GaHSr in R3̄m; r2SCAN; V/N 21.4 A^3/atom
B₃SiZr₂ in Cmcm; a learned potential, on a structure that the potential relaxed and DFT didn't; volume of the MLFF-optimized structure without DFT optimization 12.01 A^3/atom; ΔEf with both energy and relaxation from an ML potential instead of DFT -0.822 eV atom⁻¹; ML-potential decomposition energy (negative if stable, structure relaxed by the potential and not by DFT) 152 meV per atom
Zr2RhCd in Fm-3m; r2SCAN; density ρ 8.46 g/cc; E_coh per atom 4.78 eV atom⁻¹; electronic density of states at the Fermi level N(EF) 1.01 per eV per atom
FMn₂Sb in P4/mmm; r²SCAN+rVV10; V/N 18.2 A^3/atom
thallous fluoride (TlF) in Imm2; r²SCAN+rVV10; total magnetic moment per atom 0.00 μB per atom
ordered Mg₀.₅Zn₀.₅Te in P4̄m2, biaxially strained by +1% in the (001) plane; PBE; average electron effective mass 0.13 m₀
Hf₅Si₃ in P6₃/mcm; PBE; density ρ 10.92 g/cc; energy above the convex hull of competing phases 35 meV per atom; E_coh per atom 6.46 eV atom⁻¹; electronic density of states at the Fermi level N(EF) 0.41 per eV per atom [measured: density 10.837 g/cm³ (X-ray)]
FeKSSe in Cc, biaxially strained by +1.2% in the (001) plane; MACE-MPA-0 (machine-learned potential) (remark: not the ground state); strain energy 0.776 meV per atom; average in-plane stress (tensile positive) 0.392 GPa
ReAlSi in P4/nmm; r²SCAN+rVV10; V/N 13.4 A^3/atom
F₂HMgRb in P4/mmm; r²SCAN+rVV10; V/N 13.3 A^3/atom
tantalum dioxide fluoride (TaO₂F) in P4/mmm; HSE06; calculated direct band gap 4.08 eV [measured: TaO2F (perovskite-type with empty A site, Pm-3m): band gap 4.1 eV (powder, diffuse reflectance)]
Br₂Cd₃I₄ in Pmmn; r²SCAN+rVV10; V/N 33.8 A^3/atom
PtSiTi in Pnma; PBE; density ρ 10.01 g/cc; energy above the convex hull of competing phases -208 meV per atom; E_coh per atom 6.14 eV atom⁻¹; electronic density of states at the Fermi level N(EF) 0.18 per eV per atom
fluorite-type PtSn₂; PET-OMAD-S (machine-learned potential); V/N 22.4 A^3/atom [measured: volume 22.19 Å³/atom (diffraction)]
Au₂InLi₄Sn in I4̄2d; r2SCAN; optical transmission window width above the lowest-energy plasmon 0.00 eV; energy width of the hyperbolic regime 0.00 eV; C* 61; lightness in CIE L*a*b* colour space 90; CIELAB red–green component -12; CIE b* 59
Rb4Ba5W7O28 in P2, gap: HSE06, wavelength: 589, thickness: 500; r²SCAN with independent particles and HSE06's gap; α at λ = 589 nm 0.00 per μm